Computed values

crystal; space group; lab value; functional; volume per atom [A^3/atom]
Cs1 O8 S2 Sc1; P-3m1, #164; -; r²SCAN; 17.1
Al3 B1 In1 N5; R3m, #160; -; r²SCAN; 10.5
As2 Cd1 F13 H1; P21/c, #14; volume 13.16 Å³/atom (200 K, diffraction); r²SCAN; 13.2
iridium antimonide IrSb; P63mc, #186; -; PBEsol; 24.3